Measured properties

Experiments find that Rb2ZrCl6 (K2PtCl6 type, Fm-3m, 36 atoms per cell) has a cell volume V of 1055 Å³.
Experiment gives Na2ZnGe (Cmcm, Z = 4, single crystal, 167 K, single-crystal X-ray diffraction) a cell volume V of 375.1 Å³.
Experiment gives C6H7O3F (P212121, 68 atoms per cell, 150 K, diffraction) a cell volume V of 583.8 Å³.
Experiment gives CaWO4 (scheelite, I41/a, 24 atoms per cell, single crystal, single-crystal X-ray diffraction) a cell volume V of 312.7 Å³.